Simulation summary

Formula & Symmetry & System & Method & Result & lab value \\
\hline
Ba2YbTaO6 & Fm-3m & - & r²SCAN & mean atomic volume 14.8 Å^3/atom & volume = 14.77 Å³/atom (diffraction) \\
NbNiP & Pnma, No. 62 & - & r²SCAN & percent change in lattice parameter a per 1% change in volume 0.34; relative change in lattice constant b (%) for a volume expansion of 1% 0.29; percent c-axis strain at 1% volumetric strain 0.38 & - \\
ordered Sc0.5Al0.5N & R3m, No. 160 & - & PBEsol & Voigt–Reuss–Hill shear modulus 54.86 GPa; VRH Young's modulus 148.3 GPa; c11 277.5 GPa; c12 112.4 GPa; c13 95.85 GPa & - \\
Li(N2H4)(BH4) & Cc, No. 9 & - & r2SCAN+rVV10 & ΔE_f -0.28 eV per atom & - \\
ordered ZnGe0.5Si0.5P2 & I-4, No. 82 & As substituting for Si, at the chemical potential limit most favorable to the defect & r2SCAN with HSE06 band edges & formation energy at the VBM for charge state +1 0.15 eV; formation energy at the VBM for charge state 0 1.54 eV; formation energy at the VBM for charge state -1 3.34 eV & - \\
In8GaBi2 & C2/m, No. 12 & - & r²SCAN & R(450 nm) 79 %; R(550 nm) 80 %; R(633 nm) 80 %; R(650 nm) 80 % & - \\
ordered IrAl0.5Ga0.5O4 & Imm2, No. 44 & - & HSE06 & ΔE_f -1.39 eV per atom & - \\
MgHgS2 & R-3m & neutral S interstitial, 28-atom cell, from the pure elements & r²SCAN & defect formation enthalpy ΔH_f 1.31 eV & - \\
Al2Ga2SSe5 & P-3m1 & - & r2SCAN+D3(BJ) & mean atomic volume 21.3 Å^3/atom & - \\
2H-copper scandium oxide & P6_3/mmc, No. 194 & - & r²SCAN & mean linear expansion coefficient α at 100 K -0.4 ×10⁻⁶ K⁻¹; mean linear expansion coefficient α at 200 K 2.3 ×10⁻⁶ K⁻¹; mean linear expansion coefficient α at room temperature 3.9 ×10⁻⁶ K⁻¹; mean linear expansion coefficient α at 400 K 4.7 ×10⁻⁶ K⁻¹; mean linear expansion coefficient α at 500 K 5.1 ×10⁻⁶ K⁻¹; mean linear expansion coefficient α at 700 K 5.6 ×10⁻⁶ K⁻¹ & - \\
TaNb2TiN4 & P3m1, No. 156 & in the TaNb2VN4 lattice & AM05 & DOS within ~0.2 eV of E_F 0.344 states/eV per atom & - \\
Ba2CN2Cl2 & C2/m, No. 12 & - & PBEsol & lowest Γ-point phonon frequency excluding acoustic modes (imaginary reported as negative) 67.01 cm-1; average high-frequency dielectric constant 3.261; average κ_L at room temperature 3.139 W m-1 K-1; orientation-averaged phonon thermal conductivity at room temperature for isotopically pure material 3.155 W m-1 K-1; isotropically averaged refractive index n(λ → ∞) 1.806 & - \\
NiAu2(CN)8·8H2O & P-1, No. 2 & - & r2SCAN+rVV10 & average net Bader charge per Ni atom 1.41 e; average net Bader charge per Au atom 0.88 e; average net Bader charge per C atom 0.93 e; average net Bader charge per O atom -1.25 e; average net Bader charge per N atom -1.35 e; average net Bader charge per H atom 0.64 e & - \\
MgCd2Se3 & Cmc21 & - & DD-r2SCANH with spin-orbit coupling & smallest vertical gap relative to the band gap E_g, both from DD-r2SCANH 0.00 eV & - \\
NaBrO2 (sodium bromite) & P2_1/c, No. 14 & - & r²SCAN & B/G ratio 1.93; longitudinal elastic wave velocity (v_l) 3.23 km s⁻¹; transverse elastic wave velocity v_t 1.79 km s⁻¹; average sound speed v_avg 2.00 km s⁻¹; Debye temperature 231 K; minimum lattice thermal conductivity 0.58 W m-1 K-1 & - \\
Ta4CuGaC2 & P-6m2, No. 187 & - & r²SCAN & closest Ta–C contact distance 2.16 Å; closest Ta–Cu contact distance 2.72 Å; closest Ta–Ga contact distance 2.81 Å & - \\